## 4H-Ag (P63/mmc), -4.5% biaxial strain in the (0001) plane
PET-OMat-S (machine-learned potential) results
volume per atom: 17 Å^3/atom
observed: unstrained Ag (P63/mmc): volume = 18.04 Å³/atom (diffraction)

## SnPbSi2Ge4 (P3m1), 1 + 1 superlattice
GFN1-xTB (tight binding) results
volume per atom: 27 Å^3/atom

## K1 Tl2 (No. 74)
PBE results
volume per atom: 37 Å^3/atom

## As1 Nd1 Te1 (No. 62)
r2SCAN+rVV10 results
volume per atom: 27 Å^3/atom

## potassium hexafluorobromate(V) (No. 166)
r2SCAN+rVV10 results
volume per atom: 14 Å^3/atom

## In2Se3 (I41/amd)
r2SCAN+rVV10 results
volume per atom: 27 Å^3/atom
observed: In2Se3 (R-3m): volume = 27.85 Å³/atom (diffraction)

## HfTi2VO8 (Cmmm), -0.8% biaxial strain in the (010) plane
LDA results
volume per atom: 10 Å^3/atom

## Mg1 Po1 Si1 Te4 (No. 82)
r2SCAN+rVV10 results
volume per atom: 33 Å^3/atom